Formula, Space group, Case, Method, Remark, V/N [Å³/atom], measured
Pd5SnAs2, Immm, -, HSE12s, -, 16.7, -
AgCuZn2, Pmmn, -, r²SCAN, -, 14.1, -
HfTiMnRh, P4mm, -, MS-PBEl, -, 15.0, -
Na2Al2As3, P21/c, +2.4% biaxial strain in the (010) plane, PET-MAD-S 1.6 (machine-learned potential), -, 23.7, unstrained Na2Al2As3 (P21/c): volume = 22.70 Å³/atom (diffraction)
La2CoSi, R3m, -, LDA, -, 25.8, -
TiMn2B2, I4/mmm, -, r²SCAN, -, 10.1, -
B3 aluminium phosphide, -, -, r²SCAN, -, 20.6, -
cesium strontium bromide (CsSrBr3), Pnma, -, PBEsol, -, 37.4, -
CoSeCl, P3m1, -, r2SCAN+rVV10, -, 18.9, -
FeSn3Te, Pm-3m, -, r2SCAN+rVV10, -, 24.3, -
C4H12I4N2, P-1, under an applied pressure of 8 GPa, vdW-DF-cx, -, 10.6, "C4H12I4N2 (P-1) at ambient pressure: volume = 14.74 Å³/atom (295 K, diffraction)"
CdSc2Zr, P4/mmm, +0.75% biaxial strain in the (001) plane, PET-OMat-S (machine-learned potential), -, 23.1, -
Mg2HgCdSe4, P31m, -, PBEsol, -, 27.4, -
Mg4Sb2S, I4/mmm, -, HSE06, -, 23.8, -
GaAl5SbAs5, P3m1, "(0001) biaxial strain, ε = -1.5%", HSE06, -, 23.4, -
Ta4N5, I4/m, -1.5% uniaxial strain parallel to [100], PBEsol, -, 10.9, -
Zr3Co2NiSi3, P3m1, -, r²SCAN, -, 16.5, -
Sr2FeTaO6, Fm-3m, -, CHGNet 0.3.0 (machine-learned potential), not the ground state, 13.0, Sr2FeTaO6 (P21/c): volume = 12.57 Å³/atom (diffraction)
Al3As2Sb, P3m1, "(0001) biaxial strain, ε = -1%", MS2, -, 24.6, -
SrSc2S4, I422, -, PBEsol, -, 24.9, SrSc2S4 (Pnma): volume = 21.44 Å³/atom (diffraction)
GePb8C3, P3m1, -0.5% biaxial strain in the (0001) plane, r2SCAN+rVV10, -, 25.8, -
Sr2GaS3, C2/m, -, r2SCAN+rVV10, -, 26.6, -
CsLiHfTe3, Cmcm, -, r2SCAN+rVV10, -, 32.5, -
Sc2InAlN4, R-3m, -, r²SCAN, -, 11.0, -